* CaY2Al (P4/mmm, #123): r²SCAN volume 30.6 Å³/atom
* beta-GaS (P63/mmc): SevenNet-0+D3(BJ) (machine-learned potential) volume 21.2 Å³/atom [experiment: volume 21.57 Å³/atom (diffraction)]